Simulation summary

formula & symmetry & system & theory & remark & result & observed \\
\hline
CaAuIn3 & I4mm & - & r²SCAN & - & real part of the dielectric constant at a wavelength of 633 nm -6.5; imaginary part of the dielectric function at 633 nm 27 & - \\
IrRuFeNb & Pmmm & - & r²SCAN & - & ⟨V_Bader⟩(Nb) 11.9 Å3; ⟨V_Bader⟩(Fe) 10.8 Å3; ⟨V_Bader⟩(Ru) 16.0 Å3; ⟨V_Bader⟩(Ir) 18.7 Å3 & - \\
GaAs(110)–LaSi interface & - & - & r2SCAN with HSE06 band edges & this method failed a lab check: a barrier's change between two contacts on one III–V crystal; this method failed a lab check: a barrier's change between two nitrides or other such compounds on Si or Ge & electron injection barrier 0.75 eV; hole injection barrier 0.48 eV & - \\
ScMn₂O₆ & P3̄1m & temperature: 300 & Boltzmann equation in PET-OMat, on a structure that the potential relaxed and DFT didn't & without scattering by electrons or spins; metallic, and in good metals electrons carry most of the heat; the lattice part leaves out scattering by electrons, so may be too high & κ_L along b at 300 K (BTE, MLIP) 10.65 W/m·K; lattice thermal conductivity along [001] at 300 K obtained by solving the BTE with MLIP force constants 6.64 W/m·K & - \\
Cr₄AlZnS₈ & F4̄3m & - & r²SCAN & - & D(E_F) 0.31 per eV per atom & - \\
germanium disulfide (GeS₂) & Cc & - & r2SCAN+rVV10 & - & mean atomic volume 25 Å³/atom & GeS2 (I-42d): volume = 22.88 Å³/atom (diffraction) \\
strontium trisulfide (SrS₃) & Aea2 & point defect P_S, site 4a at 0 0 0.46 & r2SCAN+rVV10 with HSE06 band edges & - & number of unpaired electrons (q = +1) 0.00; number of unpaired electrons (q = 0) 1; number of unpaired electrons (q = -1) 0.00 & - \\
β-tin & - & -3.6% uniaxial strain along [100], other dimensions held & HSE12s & - & calculated band-gap energy 0.0 eV & unstrained Sn (I41/amd): band gap = 0 eV (a metal, no gap) \\